First-principles data

P-4m2 AlInP2(100) [zincblende (110)] on Amm2 BaTiO3(010)
functional: r2SCAN+rVV10
interface separation energy: 1.66 J m-2
smallest cross-interface atomic separation: 1.83 Å
interfacial dipole shift: 2.29 eV

ordered Ga0.8Al0.2Sb in No. 160
functional: r²SCAN
hole effective mass (harmonic mean over directions): 0.080 m_e

TaN3H9F5 in No. 14
functional: r2SCAN+SOC
spin splitting of the valence band: 0.00 meV
valence-band spin-splitting coefficient α: 0.00 eV Å
SOC-induced conduction-band spin splitting: 0.00 meV
spin-splitting strength α in the conduction band: 0.00 eV Å

orthorhombic ScGdO3, under uniaxial strain of +3% in the [100] direction, other dimensions fixed
functional: SevenNet-l3i5 (machine-learned potential)
lowest zone-center optical phonon frequency (negative if imaginary): 66.30 cm-1

LiCs2Cl3 in No. 62
functional: r2SCAN0
calculated minimum direct band gap: 7.44 eV
density: 3.15 g/cm^3
energy above the lowest-energy combination of other phases: 8 meV/atom

ordered In0.25Al0.75N in No. 8, missing nitrogen atom (VN), at (0.42, 0, 0.73), Wyckoff 2a
functional: r2SCAN with HSE06 band edges
remark: further charges may be stable
number of singly occupied orbitals in the +2 charge state: 1
number of singly occupied orbitals in the +1 charge state: 0.00

Mo5V3 in No. 229
functional: PBEsol
incompressibility: 254 GPa

Ba3In2Ge4 in C2/m
functional: r²SCAN
average DOS within approximately ±0.2 eV of the Fermi level: 0.092 states/eV per atom

CaSe(100) [Fm-3m] covered by Ir(100) [Fm-3m]
functional: r2SCAN+rVV10
remark: this method failed a lab check: work of separation
interface separation energy: 1.72 J m-2

GaAu3Pd4 in No. 139
functional: r²SCAN
4d-projected electron count per Pd site in the occupied bands: 9.4
mean energy of the filled palladium 4d states measured from the Fermi level: -2.51 eV
5d-projected electron count per Au site in the occupied bands: 9.7
mean energy of the filled gold 5d states measured from the Fermi level: -4.12 eV
4s-projected electron count per Ga site in the occupied bands: 1.3
mean energy of the filled gallium 4s states measured from the Fermi level: -6.71 eV

Ru12Zr2Si7 in No. 174
functional: r²SCAN
real part of the dielectric function at 633 nm: 3.8
imaginary part of the dielectric function at 633 nm: 24

RuMgTeO6 in No. 102
functional: r2SCAN shifted to the HSE06 gap
calculated excess of the optical onset over the energy gap: 0.10 eV
photon energy hν at the 10 per micron onset of direct absorption: 3.24 eV
589 nm absorption coefficient due to k-conserving transitions: 0.00 per μm
ideal solar conversion efficiency of a 0.5 micron thick PV cell without phonon-assisted absorption: 11.3 %

ZnNiPtLa in No. 160
functional: r²SCAN
formation energy: -0.69 eV per atom

Ag5Au6In in Immm
functional: HSE06
calculated band gap Eg: 0.00 eV

Rb2PdF3Cl in Amm2, +6.75% shear strain between [001] and [010]
functional: TASK
calculated Eg^dir: 2.427 eV

MnBi2Te4 in No. 12
functional: r2SCAN+rVV10
B/G ratio: 2.23
longitudinal wave velocity: 2.63 km s⁻¹
shear-wave speed cs: 1.39 km s⁻¹
Debye velocity: 1.56 km s⁻¹
θD: 146 K
minimum lattice thermal conductivity κ_min: 0.30 W m⁻¹ K⁻¹

film of Sr2Sn(100) [Pnma] on Si2N2O(110) [Cmc2_1]
functional: r2SCAN+rVV10 with HSE06 band edges
band offset VBM(Sr2Sn) − VBM(Si2N2O): 3.82 eV
band offset CBM(Sr2Sn) − CBM(Si2N2O): -2.30 eV

ordered Sc3In0.75Ga0.25 in No. 123
functional: r²SCAN
mean Bader charge on scandium atoms: 0.86 e
mean Bader charge on indium atoms: -2.43 e
mean Bader charge on gallium atoms: -2.39 e

HfZrN in P3m1
functional: r²SCAN
site magnetic moment (max.): 0.04 μB
saturation magnetisation μ_0M_s: 0.05 T
absolute value of the spin polarization at EF: 14 %

MnPdAs6 in C2/m
functional: r²SCAN
plasma energy: 2.87 eV
vF,rms: 3.85 ×10⁵ m/s
ρλ: 25.7 ×10⁻¹⁶ Ω m²
ωp,min: 2.75 eV
maximum plasma frequency: 3.02 eV
ρλ product along the best axis: 23.4 ×10⁻¹⁶ Ω m²

AlPt in No. 156
functional: r²SCAN
calculated band gap Eg: 0.00 eV
measured: AlPt (P213): band gap = 0 eV (a metal, no gap)

Fe3PtN in Pm-3m, (111) surface
functional: r²SCAN
E_vac − EF: 5.30 eV

Re7CN2 in Amm2
functional: r²SCAN
net magnetic moment μ: 0.00 μB per atom

Sr2P2S6·10H2O in No. 2
functional: r2SCAN+rVV10
distance between the nearest hydrogen and oxygen atoms: 0.98 Å
distance between the nearest phosphorus and sulfur atoms: 2.00 Å
distance between the nearest strontium and oxygen atoms: 2.47 Å

AlZnMo4C2 in No. 187
functional: r²SCAN
real part of the dielectric function at 633 nm: 0.17
imaginary part of the dielectric function at 633 nm: 17

SnCd31Se24S8 in No. 8
functional: HSEsol
calculated fundamental gap including spin–orbit effects: 0.92 eV
density: 5.48 g/cm^3
energy above the lowest-energy combination of other phases: 18 meV/atom

Cu(111) [Fm-3m] covered by TiSb2(101) [I4/mcm]
functional: r2SCAN+rVV10
interface separation energy: 2.13 J m-2
smallest cross-interface atomic separation: 2.45 Å
V_CPD: -0.598 eV

alpha-cristobalite GaPO4, n-type carriers
functional: HSE06+SOC
thermopower S with 1e+18 carriers/cm³ at 300 K: -411 μV/K
thermopower S with 1e+19 carriers/cm³ at 300 K: -219 μV/K
thermopower S with 1e+20 carriers/cm³ at 300 K: -71 μV/K

SnGe2Te3 in No. 156, temperature: 300
functional: r2SCAN+rVV10
r2SCAN-BTE phonon thermal conductivity at 300 K, maximised over all directions: 2.16 W m⁻¹ K⁻¹
κL (avg., isotopically pure, 300 K, r2SCAN-BTE): 1.90 W m⁻¹ K⁻¹
four-phonon contribution to the total scattering rate of heat-carrying phonons at 300 K (BTE, r2SCAN): 15.0 %
r2SCAN BTE mean free path Λ50 at 50% thermal conductivity accumulation at 300 K: 7.9 nm
κL along a at 300 K (BTE, r2SCAN): 2.16 W m⁻¹ K⁻¹
BTE-calculated b-direction phonon thermal conductivity κph at 300 K in r2SCAN: 2.16 W m⁻¹ K⁻¹

CsGeSbI6 in P312, at 1 GPa
functional: LDA
calculated band gap Eg: 1.81 eV

AlKP4O12 in No. 12, n-type carriers
functional: r2SCAN+SOC
(PF/τ)_max (300 K): 3.0 ×10¹⁰ W/(m K² s)
(PF/τ)_max (600 K): 8.7 ×10¹⁰ W/(m K² s)
(PF/τ)_max (900 K): 15 ×10¹⁰ W/(m K² s)

CuY3N in No. 63
functional: r²SCAN
modulus of hydrostatic compression: 82.4 GPa